First-principles data

r²SCAN+rVV10 run on BaNaK3Sb2 (space group #160), element: Ba finished: lowest frequency by r2SCAN with dispersion forces among the optical phonons at the zone's centre and the waves that double the cell = 14 cm⁻¹
PET-MAD-S 1.6 (machine-learned potential) run on MgHg2SeTe2 (space group P3m1) finished: shear modulus (Hill average) = 8.97 GPa, Young's modulus (Hill average) = 25.03 GPa, elastic constant C11 = 58.67 GPa, elastic constant C12 = 30.49 GPa, elastic constant C13 = 28.93 GPa, elastic constant C33 = 62.67 GPa
r²SCAN+rVV10 run on Cr2GaN (space group P63/mmc) finished: largest atomic moment = 2.17 μB, magnetisation = 0.00 T, size of the spin polarisation at Fermi level = 0.0 %, lead of parallel spins over the best other order = -159 meV per magnetic atom; vs expt.: ordered moment = 1.56 μB (for Cr, 6 K, neutron powder diffraction)
DFT (PBE) run on GaZnRh4V2 (space group #123) finished: calculated band gap = 0.0 eV